PBEsol+DMFT at 600 K with a fixed double counting and no 4f levels on trivalent Ce, paramagnetic run on Ce₂MnN₃ (space group Immm, #71), double counting: fixed, bands: pbesol, kelvin: 600 finished: energy gap from paramagnetic DMFT = 0.0 eV, maximum persistent local magnetic moment along one axis in the paramagnetic state (DMFT) = 3.26 μ_B, largest unscreened (instantaneous) local moment along one axis within DMFT = 3.48 μ_B
hybrid DFT (HSE06) run on ScNbO4 (space group Pnc2) finished: ion-clamped dielectric constant = 4.61, index of refraction (n) = 2.15, optical birefringence = 0.106, sub-bandgap reflectance = 0.133, α_el = 9.14 Å³ per formula unit
DFT (PBEsol) run on Cs3Br2I (space group P-3m1) finished: frequency of the lowest Γ-point optical mode (negative values denote imaginary frequencies) = 35.66 1/cm, orientationally averaged electronic relative permittivity ε_r,∞ = 2.741, long-wavelength index of refraction (isotropic average) = 1.656, birefringence Δn (n_e − n_o) = -0.001
DFT (r2SCAN) run on CaCoGa₃ (space group I4mm, #107) finished: heat of formation = -0.30 eV/atom
DFT (r2SCAN) run on CaCu3Ru4O12 (space group Im-3) finished: average phonon frequency = 353 1/cm, θ_D (from mean phonon frequency) = 676 K, maximum phonon gap = 38 1/cm, E_ZPE = 65.6 meV per atom, specific heat c_v at 298 K = 0.466 J/(g K); vs experiment: Debye temperature = 451 K (polycrystal, calorimetric, C = γT + βT³ fit above 2 K)
HSE06+D3 run on carbon tetrabromide (space group I4̄2m, #121) finished: mean atomic volume = 33.5 Å^3/atom; vs experiment: CBr4 (C2/c): volume = 31.88 Å³/atom (diffraction)
r2SCANh run on ordered Mg₀.₂Zn₀.₈O (space group P3m1, #156) finished: ion-clamped dielectric constant = 3.63, min. optical phonon freq. (Γ point) = 36 1/cm, highest optical phonon frequency for q → 0 including the nonanalytic term = 662 1/cm
DFT (r2SCAN) run on BaW₂O₆ (100) surface (space group Cmcm, #63) finished: work function Φ = 3.54 eV
DFT (r2SCAN) run on K₃(CO₃)F (0001) surface (space group R3̄c, #167), terminated by half a layer of F, with K₃CO₃ beneath finished: γ_surf = 0.35 J/m^2
DFT (r2SCAN) run on MnCrNbTe₄ (space group Cm, #8) finished: C11 = 81.0 GPa, C12 = 25.4 GPa, C13 = 23.5 GPa, C22 = 80.4 GPa, C23 = 27.0 GPa, C33 = 89.1 GPa
r2SCAN+U and HSE06 run on NiCoV4O12 (space group P1) finished: ion-clamped dielectric constant = 4.09, ε_ionic = 4.60, index of refraction (n) = 2.02, optical birefringence = 0.082, sub-bandgap reflectance = 0.115, α_el = 28.9 Å³ per formula unit
DFT (PBEsol) run on MnCo₃ (space group R3̄m, #166) (remark: doubtful) finished: B_0 = 217 GPa
DFT (r2SCAN) run on cubic magnesium phosphide finished: mean energy of the longitudinal polar phonons = 48 meV
r2SCAN shifted to the HSE06 gap run on KNa2GaO3 (space group Pnma) finished: index of refraction along a at a wavelength of 589 nm = 1.67, RI at 589 nm (along b) = 1.68, refractive index along the c axis at 589 nm = 1.69
DFT (LDA) run on ScAgZnAl (space group F4̄3m, #216), +1% (001) biaxial strain finished: calculated band gap E_g = 0.00 eV
hybrid DFT (HSE06) run on BaAgAuSiTe₄ (space group C2, #5) finished: calculated band gap E_g = 0.43 eV
DFT (r2SCAN) run on Cu₂Cr₃TaS₈ (space group R3̄m, #166) finished: ΔE_hull = 0.0 meV per atom, crystal binding energy relative to isolated atoms = 4.53 eV/atom, ρ = 4.86 g cm⁻³, ΔH_f (incl. SOC) = -0.967 eV/atom
DFT (r2SCAN) run on Na2Yb2B2TeO10 (space group P21/c) finished: ΔE_hull = 0.0 meV per atom, crystal binding energy relative to isolated atoms = 5.41 eV/atom, ρ = 5.83 g cm⁻³, ΔH_f (incl. SOC) = -2.519 eV/atom
DD-RSH-CAM run on Cd2Si2AsP3 (space group C2), P vacancy, site 4c at 0.25 0.24 0.3 (remark: further charges may be stable) finished: (+3/+1) charge transition level above the VBM = 0.14 eV, (+3/+1) charge transition level below the CBM = 1.79 eV, (+1/0) charge transition level above the VBM = 0.86 eV, (+1/0) charge transition level below the CBM = 1.08 eV, (0/-1) charge transition level above the VBM = 0.97 eV, (0/-1) charge transition level below the CBM = 0.96 eV
DFT (r2SCAN) run on FeCo₂Ni (space group I4̄m2, #119) finished: reflectance trough wavelength = 500 nm, reflectivity at the dip = 57 %
DFT (r2SCAN) run on CaNi₄As₃ (space group Pnma, #62) finished: mean atomic volume = 15.5 Å^3/atom
hybrid DFT (HSE06) run on MgTiZn (space group P4/nmm, #129) finished: DOS within ~0.2 eV of E_F = 0.491 states/eV per atom
DFT (r2SCAN) run on Ba₂Ag₂TeSeF₂ (space group P4mm, #99) finished: strongest IR peak position = 255 1/cm, intensity of the strongest IR band = 588 km/mol, ΣI_IR = 1823 km/mol, highest infrared-active longitudinal optical mode frequency = 325 1/cm
DFT (r2SCAN) run on Zr₂ZnGa₂ (space group C2/m, #12) finished: Ga 4p electron count per atom (filled states) = 2.7, centroid of the occupied Ga 4p PDOS (E_F = 0) = -2.68 eV
DFT (r2SCAN) run on BiRuO4 (space group C2/c) finished: m_e* (DOS) = 1.4 m0, conduction band effective density of states N_c at 300 K = 4.3e+19 per cm³, energy distance to the next-lowest conduction band with the same spin orientation = 0.50 eV, hole effective mass = 0.51 m0, hole density-of-states effective mass = 0.62 m0, effective valence band density of states (300 K) = 1.2e+19 per cm³
DFT (r2SCAN) run on CuCrHfSe₄ (space group Imma, #74) finished: maximum integrated spin magnetization within an atomic sphere = 2.95 μ_B, energy of the lowest competing magnetic order relative to the lowest altermagnetic order = -35 meV per magnetic atom
PET-OMat-S (machine-learned potential) run on PtPdGe (space group P4/nmm, #129) finished: heat of formation = -0.45 eV/atom
r2SCAN and r2SCAN+rVV10 run on AgAlP₂S₆ (space group C2, #5) (remark: signs depend on the cell's orientation) finished: lattice contribution to the linear electro-optic coefficient r61 = 0.18 pm/V, lattice contribution to the linear electro-optic coefficient r12 = 0.16 pm/V, lattice contribution to the linear electro-optic coefficient r22 = -0.13 pm/V, lattice contribution to the linear electro-optic coefficient r32 = 0.39 pm/V, lattice contribution to the linear electro-optic coefficient r43 = 0.03 pm/V, lattice contribution to the linear electro-optic coefficient r52 = 0.01 pm/V
r2SCAN+rVV10 run on TiN (001) on a Sr-terminated orthorhombic perovskite-structured SrZrO₃ (010) substrate (remark: this method failed a lab check: a work of adhesion's change between two substrates) finished: interface separation energy = 0.960 J/m^2, work of adhesion (limited to the metal's work of cohesion) = 0.963 J/m^2, θ_c = 117 degrees
HSE06 with spin-orbit coupling where it matters, at 300 K run on ordered Mg₀.₈Zn₀.₂O (space group Immm, #71) finished: density of states effective mass for electrons m_de with the HSE06 hybrid functional = 0.35 m0
r2SCAN + SOC run on Ti₃Sn₂O₁₀ (space group Cmm2, #35), hole transport finished: Seebeck coefficient at 900 K and a carrier concentration of 1e+18 cm⁻³ = 708 uV/K, Seebeck coefficient at 900 K and a carrier concentration of 1e+19 cm⁻³ = 510 uV/K, Seebeck coefficient at 900 K and a carrier concentration of 1e+20 cm⁻³ = 314 uV/K, Seebeck coefficient at 900 K and a carrier concentration of 1e+21 cm⁻³ = 135 uV/K
DFT (r2SCAN) run on a-Hf₀.₅₈Cu₀.₄₂ (remark: a learned potential made the glass; this method failed its lab check) finished: thermal conductivity at 300 K = 4.38 W/(m K), κ_e at 300 K = 3.94 W/(m K), lattice component of the thermal conductivity at 300 K = 0.44 W/(m K)